crystal & space group & system & experiment & method & remark & result \\
\hline
W₂Ru₄IrPt & No. 38 & - & - & DFT (r2SCAN) & - & calculated density 16.90 g/cm3; ⟨dNN⟩ 2.680 Å; unit-cell parameter a 4.371 Å; lattice parameter b 5.518 Å; lattice constant c 9.444 Å; average distance between Ir and its 12 nearest neighbours 2.727 Å \\
RbYTe2O8 & C2/c & - & - & DFT (r2SCAN) & - & electron DOS effective mass 0.52 mₑ; NC (300 K) 9.5e+18 cm⁻³; energy offset of the second conduction band from the first 1.16 eV; hole effective mass mh* 7.1 mₑ; hole DOS mass mdh 11 mₑ; Nv at room temperature 8.8e+20 cm⁻³ \\
Be₂Si₂AsP₃ & No. 5 & - & - & DFT (r2SCAN) & - & ⟨q_Bader⟩(Be) 1.59 e; ⟨q_Bader⟩(Si) 1.97 e; ⟨q_Bader⟩(As) -1.53 e; ⟨q_Bader⟩(P) -1.87 e \\
CaSeO₃ & No. 62 & 600 K & - & DFT (r2SCAN) & - & frequency ω at which the normalized cumulative κL reaches 50% 69 1/cm; frequency ω at which the normalized cumulative κL reaches 90% 186 1/cm \\
SrPtSeO₆ & No. 149 & - & - & DFT (r2SCAN) & - & ab-plane hole mass 9.6 mₑ; mh* along c 5.1 mₑ \\
AgMnI₄ & No. 82 & - & - & r2SCAN+U+rVV10 & - & plasma frequency 1.95 eV; Fermi-surface rms average of vF 2.73 ×10⁵ m/s; resistivity–mean free path product (ρλ) 40.5 ×10⁻¹⁶ Ω m²; lowest plasma frequency ωp 1.85 eV; ωp,max 1.99 eV; product of resistivity and electron mean free path along the most favourable axis 38.3 ×10⁻¹⁶ Ω m² \\
Pd₃Cu & No. 139 & - & - & DFT (r2SCAN) & - & softest optical mode frequency at q = 0 (negative if unstable) 119.5 1/cm \\
AgZn₂GaS₄ & No. 40 & - & - & MACE-MPA-0 (machine-learned potential) & - & formation energy -0.62 eV atom⁻¹ \\
CrHfTiO₆ & No. 102 & - & - & hybrid DFT (HSE06) & - & theoretical band gap 1.72 eV \\
interface of β-(In₀.₁₂₅Ga₀.₈₇₅)₂O₃ with β-Al₀.₂₅In₀.₂₅Ga₁.₅O₃, pseudomorphic on β-Al₀.₂₅In₀.₂₅Ga₁.₅O₃(010) & - & - & - & a dielectric-dependent hybrid + SOC & - & barrier height for electrons going from the first layer to the second layer 0.203 eV; theoretical band gap of the first layer 4.79 eV; theoretical band gap of the second layer 4.94 eV \\
Y₂RhIrGa₄ & No. 38 & - & - & DFT (r2SCAN) & - & N(EF) with SOC 0.61 per eV per atom \\
Zn₃Se₂S & No. 9 & - & - & DFT (r2SCAN) & signs depend on the cell's orientation & d11 coefficient 0.4 pC/N; d12 coefficient -0.4 pC/N; d13 coefficient 0.0 pC/N; d15 coefficient 0.4 pC/N; d24 coefficient 0.7 pC/N; d26 coefficient -0.7 pC/N \\
MgSO₄ & No. 62 & - & - & derived from diffusion Monte Carlo on cohesion (with LDA's fixed nodes) and from the RPA on formation and cohesion (on r2SCAN's orbitals) & - & cohesive-energy deficit in the random-phase approximation (RPA) 0.27 eV atom⁻¹ \\
halite (NaCl) & - & - & cohesive energy = 640 kJ/mol, or 3.32 eV per atom (enthalpy of atomization), formation enthalpy = -411 kJ/mol, or -2.13 eV/atom (298 K, thermochemical table) & the RPA on formation and cohesion (on r2SCAN's orbitals) & - & RPA atomization energy per atom 3.23 eV atom⁻¹; formation energy from exact exchange plus RPA correlation (EXX+RPA) -2.15 eV atom⁻¹ \\
Sr₂SnO₄ & No. 64 & antisite Sn on the Sr sublattice (Sn_Sr) & - & r2SCAN with HSE06 band edges & further charges may be stable & luminescence band width at room temperature for capture of an electron by the defect with charge +1 0.67 eV \\
Na2Cu2Te3 & C2/m & - & - & r2SCAN+rVV10 & - & ⟨q_Bader⟩(Na) 0.84 e; ⟨q_Bader⟩(Cu) 0.20 e; ⟨q_Bader⟩(Te) -0.69 e \\